{"formula": "orthorhombic Mn5As4", "sg": "Cmc21, no. 36", "case": "(110) facet", "xc": "r²SCAN", "vacuum work function [eV]": 4.80}
{"formula": "cubic ScNiRhZn", "sg": "F-43m, no. 216", "xc": "r²SCAN", "cell volume per atom [A^3/atom]": 14.1}
{"formula": "triclinic C13H12N2O3", "sg": "P-1, no. 2", "xc": "r2SCAN+rVV10", "occupation n_2p per C atom": 2.6, "mean energy of the filled carbon 2p states measured from the valence band edge [eV]": -5.15, "occupation n_1s per H atom": 0.7, "mean energy of the filled hydrogen 1s states measured from the valence band edge [eV]": -5.98, "occupation n_2p per O atom": 4.3, "mean energy of the filled oxygen 2p states measured from the valence band edge [eV]": -4.54}
{"formula": "Ca2AgGaF8", "sg": "Cmmm", "xc": "r²SCAN", "band gap pressure coefficient [meV/GPa]": -3.2, "calculated ∂E_g/∂(ln V) [eV]": 0.24, "calculated rate of change of the minimum vertical gap with the natural logarithm of volume [eV]": -0.07, "bulk modulus [GPa]": 77.1}
{"formula": "orthorhombic Cu2NiF5", "sg": "Cmcm, no. 63", "xc": "HSE06", "calculated VBM–CBM gap [eV]": 0.00}
{"formula": "orthorhombic ScZr2Fe", "sg": "Pnma, no. 62", "xc": "r²SCAN", "average QTAIM atomic volume of Sc [Å³]": 13.2, "average QTAIM atomic volume of Zr [Å³]": 21.9, "average QTAIM atomic volume of Fe [Å³]": 24.8}
{"formula": "orthorhombic CoPt3", "sg": "Pmmm, no. 47", "xc": "optB88-vdW", "electronic DOS in a window of about ±0.4 eV centered on the Fermi energy [states/eV per atom]": 1.311, "spin polarisation of the electronic states near the Fermi level [%]": -26.00, "largest local spin magnetic moment μ_spin [Bohr magnetons]": 1.920, "experiment": "CoPt3 (Pm-3m): ordered moment 1.64 μB (for Co, polarized neutron diffraction)"}
{"formula": "hexagonal Nb4AuSiC2", "sg": "P-6m2, no. 187", "xc": "r²SCAN", "average partial charge on niobium by Bader partitioning [e]": 1.44, "average partial charge on gold by Bader partitioning [e]": -1.09, "average partial charge on silicon by Bader partitioning [e]": -0.91, "average partial charge on carbon by Bader partitioning [e]": -1.87}
{"formula": "monoclinic Ge5Te6", "sg": "C2/m, no. 12", "case": "In_Ge defect (site 2 of 3), 1/15 substitution", "xc": "rVV10", "electronic DOS in a window of about ±0.4 eV centered on the Fermi energy [states/eV per atom]": 0.495}
{"formula": "orthorhombic BaMgTe2O7", "sg": "Ama2, no. 40", "xc": "r²SCAN", "remark": "signs depend on the cell's orientation", "electronic EO coefficient r23^el [pm/V]": 0.45, "electronic EO coefficient r13^el [pm/V]": 0.42, "electronic EO coefficient r33^el [pm/V]": -1.67, "electronic EO coefficient r51^el [pm/V]": 0.38, "electronic EO coefficient r42^el [pm/V]": 0.37}
{"formula": "cubic RbBr(100)/orthorhombic Pb3O4(100) interface", "xc": "r2SCAN+rVV10 with HSE06 band edges", "VBM of the film relative to the substrate [eV]": -0.72, "CBM of the film relative to the substrate [eV]": 2.89}
{"formula": "orthorhombic Hf2W4Mo2Si15As", "sg": "Amm2, no. 38", "xc": "WC", "electronic DOS in a window of about ±0.4 eV centered on the Fermi energy [states/eV per atom]": 0.281}